We ran HSE06+D3(BJ) on Mo2ZrSnS8 (molybdenum zirconium tin sulfide) (Amm2, #38) and found that its computed VBM–CBM gap is 0.00 eV.

When CsK2BS3 (Pmmn, #59) is calculated with DFT-HSE06, the computed VBM–CBM gap is 3.53 eV.

We ran TASK on MgZnCo4S8 (F-43m) (-3% biaxial strain in the (111) plane) and found that its computed VBM–CBM gap is 0.92 eV.

When NiPtP4 (nickel platinum phosphide) (P2_1/c, #14) is calculated with DFT-HSE06, the computed VBM–CBM gap is 0.26 eV.

When TlBi7O8Cl8 (P4mm, #99) is calculated with HSE06+D3, the computed VBM–CBM gap is 2.77 eV.

We ran SOGGA on the (110) surface of RuRhZnSn (F-43m) (4.4 Å film) and found that its computed VBM–CBM gap is 0.00 eV.

When Cs2UO4 (I4/mmm) is calculated with DFT-r2SCAN, the computed VBM–CBM gap is 2.06 eV.

We ran DFT-HSE06 on W10O29 (tungsten oxide) (P2/m, #10) (remark: doubtful: the cell isn't fully relaxed) and found that its computed VBM–CBM gap is 0.00 eV.

We ran DFT-HSE06 on NaYO2 (C2/c) and found that its computed VBM–CBM gap is 5.96 eV.

When the wurtzite boron phosphide (10-10) surface (P6_3mc, #186) (d_slab = 11.0 Å) is calculated with HSE06@PBE, the computed VBM–CBM gap is 1.33 eV. Experiment gives bulk BP (zinc blende, F-43m) a band gap of 2.0 eV.

We ran DFT-PBEsol on SrAu2GeS2Se2 (C2, #5) (keeping the SrAg2GeS2Se2 lattice) and found that its computed VBM–CBM gap is 0.00 eV.

We ran HSE06+D3 on W3Mo6Se4S38 (C2, #5) and found that its computed VBM–CBM gap is 2.31 eV.

We ran DFT (LDA) on intermetallic Sc3NiAl5 (P-62m, #189) (keeping the La3NiAl5 lattice) and found that its computed VBM–CBM gap is 0.00 eV.

We ran DFT-r2SCAN on intermetallic VGa (Cmcm, #63) (ε_biax = +1.5% in the (001) plane) and found that its computed VBM–CBM gap is 0.00 eV. Experimentally, unstrained VGa (phase not stated) has a band gap of 0 eV (a metal, no gap).

We ran DFT-HSE06 on Sr2Ca2Mg2AsP3 (Cm) and found that its computed VBM–CBM gap is 1.75 eV.

We ran HSE06+D3 on AgCuZnSnSe4 (I-4) and found that its computed VBM–CBM gap is 0.94 eV. In the lab, AgCuZnSnSe4 (alloy, I-4) shows a band gap of 1.12 eV (film).

When Li3Cr2(CO3)2(PO4)2 (P1, #1) is calculated with DFT-HSE06, the computed VBM–CBM gap is 0.90 eV.

When Bi3In3ZrTe8 (bismuth indium zirconium telluride) (R-3m, #166) is calculated with DFT-HSE06, the computed VBM–CBM gap is 0.25 eV.

When intermetallic Fe3NiRh2 (Cmmm, #65) is calculated with DFT-HSE06, the computed VBM–CBM gap is 0.00 eV.

When Ga4Ge3O12 (P2/m, #10) is calculated with DFT-HSE06, the computed VBM–CBM gap is 3.95 eV.

We ran DFT-HSE06 on Sr2SnI3 (P-3m1) and found that its computed VBM–CBM gap is 0.63 eV.

We ran DFT-HSE06 on Ca11(CN2)2N6 (P4_2/mnm, #136) and found that its computed VBM–CBM gap is 1.63 eV.

We ran HISS on In2Al3As5 (indium aluminum arsenide) (R-3m, #166) and found that its computed VBM–CBM gap is 0.00 eV.

When Ta3WSe8 (tantalum tungsten selenide) (Cm, #8) is calculated with r2SCAN+rVV10, the computed VBM–CBM gap is 0.00 eV.